NO6Cl [C2/c]; r2SCAN+D4; E_form: 0.00 eV atom⁻¹ [lab value: formation enthalpy 8.7 kcal/mol (solid, 298 K)]
GaKF3 [R-3m]; r2SCAN+rVV10; magnetic moment per atom: 0.00 μB per atom
ordered Ge0.3Si0.7 [R3m], ε_biax = -0.8% in the (010) plane; DFT (PBEsol); calculated band gap: 0.20 eV [lab value: Ge0.3Si0.7 (alloy, amorphous): optical gap 1.5 eV (film, hydrogenated (a-Si1-xGex:H))]
ordered In0.75Ga0.25N [P-4m2]; PET-OMAD-S (machine-learned potential); cell volume per atom: 14.4 Å³ per atom
Li2PdAl [F-43m]; DFT (LDA); bulk modulus K: 81 GPa
stannite ZnAg2GeS4; hybrid DFT (HSE06); calculated smallest direct gap: 1.72 eV [lab value: band gap 2.5 eV (tetragonal)]
SnCu2In [P-6m2]; PET-OMat-S (machine-learned potential); bulk modulus K: 72 GPa
Mo6K3Te6F [P-6m2]; r2SCAN+rVV10; elastic shear modulus: 14.8 GPa; E-modulus: 36.8 GPa
Nb3SrO6 [R32]; DFT (PBEsol); E_form: -2.75 eV atom⁻¹
zinc-blende GaAs [F-43m]; DFT (PBE); harmonic mean of the directional hole effective masses: 0.074 m₀ [lab value: hole mass 0.5 m_e (zinc blende)]
Sr2H2S3 [P-3m1]; HSE06+D3; calculated smallest direct gap: 4.30 eV; mass density: 2.87 g/cm^3; decomposition energy (negative if stable): 75 meV/atom
LiRuSn4 [I4/mcm]; rev-vdW-DF2; cell volume per atom: 20.8 Å³ per atom [lab value: volume 20.43 Å³/atom (diffraction)]
Al2CuNi [P2/m], ε_biax = +0.5% in the (001) plane; PET-OMat-S (machine-learned potential); energy relative to the unstrained structure: 0.517 meV/atom; average in-plane stress (σxx + σyy)/2 (tensile > 0): 1.254 GPa
β-cristobalite SiO2 [I-42d]; rSCAN; average electron effective mass: 0.55 m₀ [lab value: SiO2 (amorphous): electron mass 0.5 m_e (film, tunnelling effective mass, thermally grown thin oxide, Fowler-Nordheim tunnelling)]
PdK2Se2 [Immm]; optB86b-vdW; magnetic moment per atom: 0.00 μB per atom
Cs2MnGeCl6 [Amm2]; HSE06+D3; calculated smallest direct gap: 2.81 eV; mass density: 3.61 g/cm^3
LiZr2Tc [P4/mmm]; DFT (r2SCAN); cell volume per atom: 18.9 Å³ per atom
wurtzite MnO; DFT (PBE); maximum atomic magnetic moment μ_max: 3.68 Bohr magnetons; magnetization: 0.00 T; ferromagnetic stabilization energy relative to the lowest competing magnetic order: -347 meV per magnetic atom [lab value: MnO (Fm-3m): ordered moment 4.79 μB (for Mn)]
Nb2PSbS2 [Cm]; DFT (PBEsol) (remark: doubtful: the average over energy may be far from the value at the Fermi level itself, and can even change the other way); mean density of states in a window of roughly ±0.4 eV centred on EF: 0.414 states/eV per atom
hcp Zr, uniaxially strained by +2.4% along [11-20]; DFT (PBEsol) (remark: doubtful); λep: 1.148 [lab value: unstrained Zr (hcp, P63/mmc): electron–phonon coupling constant 0.41]
Cu [Fm-3m]; PET-OMat-S (machine-learned potential); cell volume per atom: 11.8 Å³ per atom [lab value: volume 11.81 Å³/atom (diffraction)]
Na2LiNiH6 [Fm-3m]; DFT (PBE); cell volume per atom: 9.1 Å³ per atom
NbBr4 [C2/m]; HSE06+D3; cell volume per atom: 27.6 Å³ per atom [lab value: volume 28.93 Å³/atom (298 K, diffraction)]
ThTiGeO6 [Cm]; r2SCAN+rVV10; frequency of the highest optical mode at q = 0 neglecting LO–TO splitting: 777 cm^-1; wavenumber of the most intense Raman band in the 120–400 cm⁻¹ region: 178 cm^-1; Raman efficiency of the most intense line between 120 and 400 cm⁻¹: 143.8 10⁻⁹ per cm and steradian; differential Raman cross-section per unit volume summed over all non-LO lines between 120 and 400 cm⁻¹: 474.7 10⁻⁹ per cm and steradian; integrated intensity of the strongest Raman peak between 120 and 400 cm⁻¹ relative to the whole spectrum: 15 %